Simulation summary

Crystal & Space group & System & Functional & Remark & Result & experiment \\
\hline
TaNbCN & R-3m & +2.4% uniaxial strain along [0001] & PBEsol & - & calculated band gap 0.00 eV & - \\
monoclinic Ni₇Cu₃ & No. 12 & - & r²SCAN & - & net moment 0.40 μB per atom & Cu0.3Ni0.7 (alloy): saturation moment per atom 0.17 μB (150 K, 23.4 nm thick film, at 4.5 kOe, polarized neutron reflectometry) \\
tetragonal Ag₂Au & No. 139 & +3% biaxial strain parallel to (001) & r²SCAN & - & lowest optical phonon at the zone centre (negative if imaginary) 87.88 cm⁻¹ & - \\
orthorhombic PbSnO₃ & No. 62 & - & HSE06 & - & calculated band gap 2.96 eV & PbSnO3 (Fd-3m): band gap 2.8 eV (powder, UV-vis diffuse reflectance) \\
orthorhombic SbBrCl₂ & No. 62 & - & HSE06+D3 & - & calculated band gap 4.32 eV & - \\
cubic Tl₂SeCl₆ & No. 225 & - & HSEsol & - & calculated least direct gap 3.41 eV; calculated band gap with spin-orbit coupling 3.16 eV; density 4.94 g/cm³; energy above competing phases 4 meV/atom & - \\
orthorhombic Tl₃PaSe₄ & No. 65 & - & r²SCAN+rVV10 & - & calculated least direct gap 0.67 eV; calculated band gap with spin-orbit coupling 0.16 eV & - \\
triclinic Cd₂P₂O₇ & No. 2 & - & r²SCAN & - & elastic constant (C11) 183 GPa; elastic constant (C12) 66.6 GPa; elastic constant (C13) 41.4 GPa; elastic constant (C22) 137 GPa; elastic constant (C23) 39.6 GPa; elastic constant (C33) 116 GPa & - \\
Heusler Rh₂MnAl (111) & - & terminated by a half-occupied layer of Mn, with Rh beneath & r²SCAN & - & outer atoms move out from slab middle (Mn) -0.05 Å & - \\
cubic Ca₆HfS₈ & No. 225 & - & r²SCAN & - & energy above hull 0.0 meV/atom; cohesive energy 5.17 eV/atom; density 3.11 g/cm³; formation energy with spin-orbit coupling -2.338 eV/atom & - \\
β-WB & No. 63 & - & r²SCAN & - & superconducting temperature at other mu star (0.10) 7.8 K; superconducting temperature at other mu star (0.16) 3.9 K & - \\
orthorhombic AgCu₂GaTe₄ & No. 25 & - & PET-OMat-S (machine-learned potential) & - & volume 28.2 Å³ per atom & - \\
orthorhombic CrO₃ & No. 40 & substitutional As impurity at the Cr site & r²SCAN+rVV10 with HSE06 band edges & - & zero phonon line (hole capture at charge -1) 2.04 eV; relaxation energy (hole capture at charge -1) 0.62 eV; mean phonon energy (hole capture at charge -1) 62 meV; classical barrier to nonradiative capture (hole capture at charge -1) 0.81 eV; emission peak if radiative (hole capture at charge -1) 1.42 eV; emission width at 300 K (hole capture at charge -1) 0.51 eV & - \\
orthorhombic RbPtUTe₃ & No. 63 & - & r²SCAN+rVV10 & - & field gradient Vzz (Rb) 1.38 ×10²¹ V/m²; quadrupole coupling size (Rb) 4.47 MHz; highest NQR line (Rb) 2.24 MHz & - \\
orthorhombic Ba₃AlSb₃ & No. 64 & - & r²SCAN+rVV10 & - & electron density of states mass 0.59 m_e; effective density of conduction states at 300 K 1.1e+19 per cm³; distance to the next conduction band 0.28 eV; hole mass 0.77 m_e; hole density of states mass 0.95 m_e; effective density of valence states at 300 K 2.3e+19 per cm³ & - \\
rhombohedral FrAmCl₆ & No. 166 & - & r²SCAN+rVV10 & - & volume 32.1 Å³ per atom & - \\
C8H12N6O3 & P-1 & - & r²SCAN+rVV10 & - & distance to the next valence band 0.02 eV & - \\
tetragonal CoMnGaO₄ & No. 91 & - & r²SCAN+U & - & site moments (Co) -2.50 μB; site moments (Mn) 3.37 μB & - \\
orthorhombic RbPbI₃ & No. 62 & - & r²SCAN+rVV10 & - & electrons per atom (filled shells, Rb 4p) 6.0; band centre from the valence band top (filled shells, Rb 4p) -10.23 eV; electrons per atom (filled shells, Pb 6s) 2.0; band centre from the valence band top (filled shells, Pb 6s) -6.87 eV; electrons per atom (filled shells, Pb 6p) 1.6; electrons per atom (filled shells, I 5p) 5.4 & - \\
K2Ge(IO3)6 & R-3 & - & r²SCAN & - & electron Frohlich coupling 3.59; electron polaron binding 168 meV; electron polaron mass 2.7 m_e; hole Frohlich coupling 12.0; mean longitudinal polar phonon 45 meV & - \\
Mo₅Si₃(100)/CuSe₂(010) & - & - & r²SCAN+rVV10 & - & work of separation 2.81 J/m²; shortest distance across 2.29 Å; contact potential -0.915 eV & - \\
orthorhombic BaYAuSeS₂ & No. 63 & - & r²SCAN+rVV10 & - & field gradient Vzz (Ba) -2.81 ×10²¹ V/m²; field gradient's asymmetry (Ba) 0.72; quadrupole coupling size (Ba) 16.0 MHz; highest NQR line (Ba) 8.68 MHz; field gradient Vzz (Y) 3.31 ×10²¹ V/m²; field gradient's asymmetry (Y) 0.00 & - \\
K2PbUBr8 & P2/m & - & HSE06 & - & sizes of the largest moments within atomic spheres (U) 1.94 μB & - \\
α-SnS & - & - & r²SCAN with spin–orbit coupling & The undoped crystal's own electrons and holes change the coefficient by 10 μV/K or more up to 10¹⁸ per cm³ at 900 K, and the second set's often at heavier doping and lower temperature too. Those values hang on the gap, and on giving electrons and holes the same relaxation time. r2SCAN usually makes a gap too narrow. HSE06 gives these bands a gap of 1.17 eV & undoped conductivity over relaxation time (600 K) 0.00051 ×10¹⁸ per Ω m s; undoped conductivity over relaxation time (900 K) 0.023 ×10¹⁸ per Ω m s & - \\
NiS2 & Pnnm & - & r²SCAN & - & distance to the next valence band of its spin 0.17 eV & - \\
tetragonal CaBiO₂At & No. 107 & - & r²SCAN & - & mean Bader charge (Ca) 1.57 e; mean Bader charge (Bi) 1.79 e; mean Bader charge (O) -1.32 e; mean Bader charge (At) -0.72 e & - \\
Sr3InRhO6 & R-3c & Li on Sr's site, in the growth that favours it most & r²SCAN with HSE06 band edges & further charges may be stable & formation energy with Fermi level at valence band top (charge 0) 1.37 eV; formation energy with Fermi level at valence band top (charge -1) 2.21 eV & - \\
alpha-Zn2V2O7 & C2/c & - & r²SCAN & - & quadrupole coupling size (V) 4.01 MHz; highest NQR line (V) 0.839 MHz & - \\
orthorhombic HoPtGe & No. 62 & - & r²SCAN & - & permittivity at 633 nm (ε1) 3.0; permittivity at 633 nm (ε2) 14 & - \\
monoclinic Cu₅RuBr₁₂ & No. 12 & - & r²SCAN+U+rVV10 & - & volume 24.2 Å³ per atom & - \\
monoclinic ZrAs₂O₇ & No. 15 & absolute temperature 300 K & r²SCAN & - & cubic forces at classical thermal displacements percent of harmonic 15; four phonon percent of heat carrying phonons scattering 17; tunnelling percent of conductivity 8 & - \\
orthorhombic TiMoGe & No. 59 & - & optB88-vdW & doubtful: it includes the strain energy of another functional's geometry & energy of formation -0.33 eV per atom & - \\